| formula | space group | method | volume scaling exponent of the magnetic moment | K [GPa] | observed |
|---|---|---|---|---|---|
| cubic TiCoPdAl | #216 | r2SCAN | 0.78 | 168 | - |
| tetragonal CrMn$_{2}$GaN | #123 | r2SCAN | 0.94 | 122 | - |
| tetragonal FePdPtAg | #99 | r2SCAN | 0.15 | 161 | - |
| Ti4Mn3Ru | P4/mmm | r2SCAN | 4.44 | 120 | - |
| orthorhombic Cr$_{2}$Rh$_{5}$Ir | #38 | r2SCAN | 2.02 | 243 | - |
| tetragonal Sc$_{2}$MnZnC | #123 | r2SCAN | 0.81 | 106 | - |
| FeRh5Pd2 | I4/mmm | r2SCAN | 1.42 | 232 | - |
| tetragonal La$_{2}$Rh$_{4}$SnSb$_{3}$ | #115 | r2SCAN | 2.26 | 123 | - |
| pyrite iridium oxide | - | r2SCAN | 3.32 | 319 | - |
| cubic Sr$_{4}$MgTi$_{3}$O$_{12}$ | #229 | r2SCAN | 0.39 | 155 | - |
| tetragonal W$_{2}$CoPt | #139 | r2SCAN | 2.83 | 281 | - |
| La3FeAg | C2/m | r2SCAN | 1.04 | 33.3 | - |
| paramontroseite VO2 | Pnma | r2SCAN+U | 0.16 | 89.8 | VO2 (monoclinic M1, P21/c): bulk modulus 194 GPa (single crystal, 300 K, single-crystal XRD equation of state) |
| monoclinic La$_{8}$CN$_{3}$ | #12 | r2SCAN+rVV10 | 0.36 | 43.1 | - |
| tetragonal CrAl$_{4}$ | #87 | r2SCAN | 1.67 | 91.7 | - |
| CuMnVS4 | Imma | r2SCAN | 0.79 | 92.9 | - |